Crystal  Symmetry  System  lab value  Functional  Calculated band gap Eg [eV]
MgRhGe2  Cmcm  -  -  r²SCAN  0.00
Cd1 O3 Pb1  R-3, #148  -  -  HSE06  1.14
C1 Hf2 Ta1  C2/m, #12  no spin  -  r²SCAN  0.00
C19H14Cl2N2O  P-1, #2  -  -  HSE06  2.57
Bi7 I1 La8 O32  P1, #1  -  -  HSE06  1.25
Ca1 O4 Ru1  Pbcn, #60  -  -  HSE06  2.12
Rh1 S12 Ti6  C2/m, #12  -  -  r²SCAN  0.00
ZrIrPtNi  Pmmm  -  -  HSE06  0.00
Ca1 N1 O2 Ta1  Pmc21, #26  -  Ca1 N1 O2 Ta1 (orthorhombic perovskite, Pnma): band gap = 2.4 eV (powder, diffuse reflectance)  HSE06  2.68
K2 P1 Rb1 S4  I-42m, #121  -  -  HSE06  3.83
O6 Sb1 U1 Zn1  P-31c, #163  -  -  HSE06  3.58
SnP2  Pa-3  -  -  HSE06  0.00
Au1 Bi3 Sn2  Cc, #9  -  -  HSE06  0.00
BiSbAs2  R3m  +1% uniaxial strain along [1-100], other dimensions held  -  HSEsol  0.00
PtS  P42/m  -  PtS (tetragonal, B17, P42/mmc): optical gap = 0.8 eV (polycrystal)  HSE06  1.27
Cd3F4  Cmmm  -  -  r²SCAN  0.00
K1 Mn1 O8 Se2  P-1, #2  -  -  r²SCAN  1.24
Bi1 Mg2 N1  Cmcm, #63  -  -  HSE06  0.00
Hg1 O3 Rb1 Y1  P21/m, #11  -  -  HSE06  3.71
Ge1 S1 Se1  P21/c, #14  -  -  HSE06  2.86
Ga1 Pd2 Pt1  Fmmm, #69  -  -  r²SCAN  0.00
ordered Sn1.5Si0.5GeN4  Cm, #8  -  -  HSE06  2.06
Pd2 Sn3 Y3  Cmcm, #63  -  -  r²SCAN  0.00
BaBeTh2N4  Cmcm  -  -  HSE06  1.81
ZrFe2Sn  Fm-3m  -  -  B1WC  1.40
Br4 Cs2 S1  I4/mmm, #139  -  -  HSE06  2.97
CH4N2Se  Pmc21, #26  -  -  DD-r2SCANH  5.54
NiCoCm2O6  R-3, #148  -  -  r2SCAN+U  0.75
Ca1 I3 Rb1  Pnma, #62  -  -  HSE06  4.64
Ba1 Ca1 Mn1 Te3  Cmcm, #63  -  -  HSE06  2.05
Co2 Fe1 Pt6  Fmmm, #69  -  -  HSE06  0.00
Cs5 P5 Se12  P-4, #81  on the r2SCAN+rVV10 structure  optical gap = 2.17 eV (approximate absorption edge)  mBJ  1.97